DFT results

compound & symmetry & case & functional & atomic volume [Å3/atom] & lab value \\
\hline
ZrMn6Al6 & Imm2 & - & r2SCAN & 14.9 & - \\
PdCoO2 delafossite & - & at a pressure of 2.5 GPa & LDA & 9.7 & - \\
Ti6Os5Zn & No. 123 & - & PBEsol & 14.4 & - \\
GdAl22O34 & No. 2 & - & r2SCAN & 10.7 & - \\
C20H12N6O2 & No. 14 & - & r2SCAN+rVV10 & 10.0 & - \\
CaAuSb & No. 186 & - & r2SCAN & 25.1 & CaAuSb (P63/mmc): volume = 23.85 Å³/atom (diffraction) \\
BaNiGe & No. 62 & - & r2SCAN+rVV10 & 24.7 & volume = 25.03 Å³/atom (293 K, diffraction) \\
Cr4Mo3 & C2/m & +2.25% biaxial strain in the (001) plane & MS2 & 13.5 & - \\
Ti6ZnTe2 & No. 189 & - & SG4 & 17.4 & - \\
Ti4AuHgC2 & P-6m2 & - & PET-OMAD-S (machine-learned potential) & 13.9 & - \\
Sr2MgO2ClBr & No. 107 & - & PBEsol+D3 & 18.2 & - \\
Ti2Pd2GaSb & Ama2 & at 5 GPa & r2SCAN & 18.0 & - \\
boric oxide & No. 19 & - & HSE06+D3 & 12.5 & B2O3 (P3121): volume = 9.05 Å³/atom (diffraction) \\
TaWSe3S & No. 6 & -0.75% (001) biaxial strain & HSE06+D3(BJ) & 18.7 & - \\
Mg4CuAu & I422 & - & r2SCAN & 18.9 & - \\
BiTeO4 & No. 9 & - & r2SCAN+rVV10 & 13.8 & - \\